formula, source, volume of the conventional unit cell [Å³]
"InH9N3Cl3 (P-1, Z = 2, 293 K, diffraction)", measured, 388.6
"YOF (β, rhombohedral, R-3m, hexagonal axes, 18 atoms per cell)", measured, 240.4
"LiEu2IrO6 (P21/c, Z = 2, diffraction)", measured, 234.5
"Cr2Al (C11, I4/mmm, 6 atoms per cell)", measured, 77.67
"YbPt3 (Pm-3m, 4 atoms per cell, X-ray powder diffraction)", measured, 65.69
"Pu2O3 (β, La2O3 type, P-3m1, 5 atoms per cell, 40 K, neutron powder diffraction)", measured, 75.48
"Tl2Cd2S3O12 (P213, 76 atoms per cell, diffraction)", measured, 1117
"K3(MnO4)(CrO4) (R3m, hexagonal axes, Z = 3)", measured, 620.5
"SbBrF8 (Pcca, Z = 4, diffraction)", measured, 643.8
"Na3YC3O12 (Pna21, 76 atoms per cell, diffraction)", measured, 1036
"Mg6Cu16Si7 (Fm-3m, 116 atoms per cell)", measured, 1581
"CuMn2O4 (spinel, Fd-3m, Z = 8, 298 K)", measured, 567.7
"CsF (rock-salt, Fm-3m, 8 atoms per cell)", measured, 216
"SnH10Cl4O5 (C2/c, Z = 4, diffraction)", measured, 1024
"CoO (face-centred cubic, Fm-3m, 8 atoms per cell)", measured, 76.23
"PbSeO3 (P21/m, Z = 2, diffraction)", measured, 159.3
"ThMn2Si2 (ThCu2Si2 type, I4/mmm, 10 atoms per cell, 77 K)", measured, 167
"K2Cr2AsHO10 (P31, 48 atoms per cell, 296 K, diffraction)", measured, 749.5
"Co2Ta (C14, P63/mmc, 12 atoms per cell)", measured, 158.8
"USbTe (P4/nmm, 6 atoms per cell, diffraction)", measured, 168.9
"NbBr5 (P-1, 12 atoms per cell, 215 K, diffraction)", measured, 363.4
"NaCu4S4 (P-3m1, 9 atoms per cell)", measured, 153.3
"HoMn2Si2 (I4/mmm, Z = 2, diffraction)", measured, 159.3
"KCdB3O6 (C2/c, Z = 8, 298 K, diffraction)", measured, 1140
"Ta2B (CuAl2 type (C16), I4/mcm, Z = 4)", measured, 162.4
"ScGePt (Pnma, Z = 4, X-ray diffraction)", measured, 205.8
"CaMoO4 (tetragonal scheelite, I41/a, 24 atoms per cell, synchrotron powder XRD)", measured, 311.8
"Cs3AlF6 (Fm-3m, Z = 4, diffraction)", measured, 810.4
"CaSi2 (6R polytype, R-3m, hexagonal axes, Z = 6, hexagonal setting, powder X-ray diffraction with LaB6 standard)", measured, 394.8
"Mn2B (CuAl2 type, I4/mcm, Z = 4, X-ray diffraction)", measured, 111.5
"La3VPbO8 (Cmcm, 52 atoms per cell, 293 K, diffraction)", measured, 834.9
"LaB2Rh3 (P6/mmm, 6 atoms per cell, diffraction)", measured, 81.78